DFT results

With r2SCAN, we obtain for Li₂MgTl (space group Fm-3m) a V/N of 18.8 A^3/atom. Experiment gives Li2MgTl (Fm-3m) a volume of 19.68 Å³/atom (diffraction).
Calculations on K₆CrSbTe₃ (space group P6₃mc) with r²SCANh yield a V/N of 39.9 A^3/atom.
With r2SCAN, we obtain for A15 Nb₃Sb a V/N of 18.4 A^3/atom. Experiment gives it a volume of 18.19 Å³/atom (diffraction).
Calculations on AsO2Cl3 (space group P-1) with r²SCAN+D4 yield a V/N of 21.9 A^3/atom.
With r2SCAN, we obtain for LaSnSbO₆ (space group P6₃22) a V/N of 14.3 A^3/atom.
Calculations on MgRu (space group Pm-3m) with PBE yield a V/N of 15.3 A^3/atom.
With PBE, we obtain for cubic perovskite KMgF3 (space group Pm-3m) a V/N of 13.3 A^3/atom. Measurements on it find a volume of 12.70 Å³/atom (diffraction).
With r2SCAN, we obtain for V₂Re₂FeSi (space group Cmmm) a V/N of 12.9 A^3/atom.
Calculations on BaSr₂WO₆ (space group I-4) with r2SCAN yield a V/N of 15.3 A^3/atom.
Calculations on hcp Li (space group P6₃/mmc) with PBE yield a V/N of 19.8 A^3/atom. When Li (P63/mmc) is measured, the volume is 21.34 Å³/atom (78 K, diffraction).
With PBEsol, we obtain for VFe2In (space group Fm-3m) a V/N of 12.7 A^3/atom.
With r²SCAN+D4, we obtain for Cl2O4 (space group P21/m) a V/N of 16.6 A^3/atom.
With r2SCAN, we obtain for Li₂CaTiO₄ (space group I-42m) a V/N of 11.1 A^3/atom.
With r²SCAN+rVV10, we obtain for InBPSb (space group R3m) (+3% (0001) biaxial strain) a V/N of 22.8 A^3/atom.
Calculations on ZrPtGa (space group P-62m) with r2SCAN yield a V/N of 17.6 A^3/atom.
Calculations on Gd₂IrPtH₄ (space group Amm2) with r2SCAN yield a V/N of 12.7 A^3/atom.
With LDA, we obtain for zinc-blende CdS (space group F-43m) a V/N of 24.0 A^3/atom. In experiments on it, the volume is 24.81 Å³/atom (diffraction).
Calculations on A15 Ta₃Sb with rev-vdW-DF2 yield a V/N of 18.3 A^3/atom. In the lab, Ta3Sb (Pm-3n) shows a volume of 18.24 Å³/atom (diffraction).
Calculations on Hf₂NiBe₃ (space group R-3m) with r2SCAN yield a V/N of 12.8 A^3/atom.
With PBE, we obtain for CrWN₂ (space group P-3m1) (uniaxial strain ∥ [0001]: -2%) (remark: doubtful) a V/N of 9.1 A^3/atom.
Calculations on wurtzite AlP with SevenNet-l3i5 (machine-learned potential) yield a V/N of 20.9 A^3/atom.
With r2SCAN, we obtain for NaBa2IO6 (space group Fm-3m) a V/N of 14.5 A^3/atom.
With r²SCAN+rVV10, we obtain for Cs₂MoCl₆ (space group I4/mmm) a V/N of 29.4 A^3/atom. In the lab, Cs2MoCl6 (Fm-3m) shows a volume of 29.58 Å³/atom (293 K, diffraction).
Calculations on MgIn₂Se₄ (space group I-42m) with r²SCAN+rVV10 yield a V/N of 28.1 A^3/atom.